The first ionisation energy is 578 kJ/mol for aluminum and 944 kJ/mol for arsenic.